Calculated properties

monoclinic Sc₆GaAs₂S₃ [C2/m, #12]
functional: r²SCAN
imaginary dielectric function ε_2 (interband only) at 3 eV: 7.8
imaginary dielectric function ε_2 (interband only) at 5 eV: 7.3

monoclinic In₄SiS₄ [Cc, #9]
functional: GW (G0W0 from PBEsol)
calculated direct band gap: 0.928 eV

monoclinic CuAuTeSe₃ [P2₁/m, #11], negative charge carriers (e⁻)
functional: r²SCAN + SOC
remark: The undoped crystal's own electrons and holes change the coefficient by 10 μV/K or more up to 10¹⁹ per cm³ at 300 K, up to 10²⁰ at 600 K and up to 10²⁰ at 900 K, and the second set's often at heavier doping and lower temperature too. Those values hang on the gap, and on giving electrons and holes the same relaxation time. r2SCAN usually makes a gap too narrow. HSE06 gives these bands a gap of 0.37 eV
thermopower S with 1e+18 carriers/cm³ at room temperature: -21 μV/K
thermopower S with 1e+19 carriers/cm³ at room temperature: -142 μV/K
thermopower S with 1e+20 carriers/cm³ at room temperature: -79 μV/K

tetragonal Co₂PtNi [P4/mmm, #123], under biaxial strain of -1.6% in the (001) plane
functional: GGA-PBEsol
total magnetic moment per atom: 1.1 μB per atom

interface of β-(AlₓGa₁₋ₓ)₂O₃ (x = 0.375) with β-AlInₓGa₁₋ₓO₃ (x = 0.5), coherently strained to (001)-oriented β-Ga₂O₃
functional: a dielectric-dependent hybrid + SOC
remark: this method failed a lab check: barrier for holes
valence band offset E_v(β-Al₀.₇₅Ga₁.₂₅O₃) − E_v(β-AlIn₀.₅Ga₀.₅O₃): -0.116 eV

LiScSn2O6 [R3]
functional: M06-SX
calculated E_g: 4.9 eV

rhombohedral CdGaSbS [R3m, #160], gallium monovacancy (V_Ga)
functional: r²SCAN+rVV10 with HSE06 band edges
remark: further charges may be stable
(−/0) charge transition level above the VBM: 0.03 eV
(−/0) charge transition level below the CBM: 0.88 eV
(2−/−) charge transition level above the VBM: 0.67 eV
(2−/−) charge transition level below the CBM: 0.23 eV

columbite-type MgV2O6 [Pbcn], electrons
functional: HSE06 + SOC
highest power factor normalised by the relaxation time at room temperature: 9.7 ×10¹⁰ W/(m K² s)
highest power factor normalised by the relaxation time at 600 K: 14 ×10¹⁰ W/(m K² s)
highest power factor normalised by the relaxation time at 900 K: 13 ×10¹⁰ W/(m K² s)

tetragonal LuVO₄ [P4/nbm, #125]
functional: r²SCAN
modulus of rigidity (G): 58.7 GPa
E-modulus: 157 GPa
lateral contraction ratio ν: 0.34
mass per unit volume: 7.18 g/cc
bulk modulus of elasticity: 162 GPa
universal elastic anisotropy index: 0.26
experiment: LuVO4 (I41/amd): bulk modulus 147 GPa (powder, high-pressure X-ray diffraction in methanol-ethanol); LuVO4 (zircon type, I41/amd): density 6.23 g/cm³

tetragonal TaNbWMn [P4mm, #99]
functional: r²SCAN
CIE L*: 79
a* (CIELAB colour): 1
CIELAB yellow-blue coordinate b*: -1
chroma C*: 2

hexagonal TiNbGaN [P6̄m2, #187]
functional: r²SCAN
R at λ = 450 nm: 54 %
R at λ = 550 nm: 56 %
R at λ = 633 nm: 48 %
R at λ = 650 nm: 48 %

PdCrF6 [R-3]
functional: r²SCAN+U
electron occupation of the 4d subshell per palladium atom: 7.9
DOS-weighted average of E − E_VBM over occupied Pd 4d states: -2.91 eV
electron occupation of the 3d subshell per chromium atom: 3.8
DOS-weighted average of E − E_VBM over occupied Cr 3d states: -2.42 eV
electron occupation of the 2p subshell per fluorine atom: 5.6
DOS-weighted average of E − E_VBM over occupied F 2p states: -4.07 eV

NaNO2 [Imm2]
functional: HSE06
cell length a: 3.595 Å
unit-cell parameter b: 5.401 Å
c-axis length: 5.567 Å
experiment: a = 3.502, b = 5.379, c = 5.521 Å (30 K, diffraction, on the paper's own axes)

orthorhombic AgZn₂F₅ [Cmcm, #63]
functional: r²SCAN
silver electric field gradient (V_zz): -6.81 ×10²¹ V/m²
EFG asymmetry (Ag): 0.79
zinc electric field gradient (V_zz): -1.65 ×10²¹ V/m²
EFG asymmetry (Zn): 0.17
Zn quadrupolar coupling magnitude: 4.86 MHz
highest NQR transition frequency for Zn: 1.45 MHz

BaAg2TiSe3S [P1]
functional: r²SCAN+rVV10 and r²SCAN
remark: signs depend on the cell's orientation
d11: -0.7 pC/N
d12: -3.4 pC/N
d13: 2.4 pC/N
d14: -2.2 pC/N
d15: 6.4 pC/N
d16: -1.9 pC/N

trigonal Co₄Pd₃Ni₃ [P3m1, #156], uniaxial strain ε = -2% along [112̄0]
functional: SevenNet-l3i5 (machine-learned potential)
cell volume per atom: 12 Å3/atom

tetragonal NaOsCl₆ [P4₂/m, #84]
functional: r²SCAN+rVV10 shifted to the HSE06 gap
calculated E_onset − E_g: 0.08 eV
direct optical absorption onset E_onset at 10 μm⁻¹: 2.46 eV
linear absorption coefficient (direct transitions, 589 nm): 0.00 per μm
maximum theoretical PV efficiency for a 0.5-micrometer-thick absorber (direct absorption only): 15.1 %

rhombohedral LuLaN₂ [R3̄m, #166]
functional: WC
remark: doubtful: the gap is so narrow that the bands may be crossed or inverted
calculated E_g: 0.0 eV

rhombohedral V₃Mo₃Al₂ [R32, #155]
functional: r²SCAN
remark: metallic, and in good metals electrons carry most of the heat
B/G ratio: 2.15
longitudinal speed of sound: 6.77 km/s
transverse sound velocity: 3.63 km/s
mean sound speed: 4.05 km/s
characteristic Debye temperature Θ: 496 K
minimum lattice contribution to the thermal conductivity: 1.3 W/mK

double perovskite Sr₂ScTaO₆ [P2₁/c, #14], vanadium at the scandium position
functional: r²SCAN with HSE06 band edges
ZPL position for electron capture by a center of charge +2: 2.78 eV
structural relaxation energy after a defect of charge +2 captures an electron: 0.86 eV
mean phonon energy of the q → q − 1 electron-capture transition with q = +2: 73 meV
lower bound on the Huang–Rhys factor S for electron capture in charge state +2: 11.7
classical electron capture barrier ΔE_b (initial charge +2): 1.08 eV
emission peak energy for radiative electron capture in charge state +2: 1.92 eV

CsCl-type KBr, at 300 kelvin
functional: r²SCAN+rVV10
50% thermal conductivity accumulation frequency: 59 1/cm
90% thermal conductivity accumulation frequency: 91 1/cm

monoclinic Rb₂MnCu₂Te₄ [C2/m, #12]
functional: PET-OMat-S (machine-learned potential)
enthalpy of formation: -0.5 eV/atom

rhombohedral Ga₇AlP₄As₄ [R3m, #160]
functional: SevenNet-l3i5 (machine-learned potential)
C44: 30.16 GPa
isotropic Poisson ratio (VRH): 0.276
calculated Vickers hardness (empirical relation): 5.191 GPa
polycrystalline P-wave velocity: 5.029 km/s
isotropic aggregate V_S: 2.795 km/s
elastic Debye temperature θ_D: 330.1 K

triclinic SrO₂ [P1, #1]
functional: DD-RSH-CAM with spin-orbit coupling
offset of the lowest direct gap above the band gap calculated with DD-RSH-CAM: 0.14 eV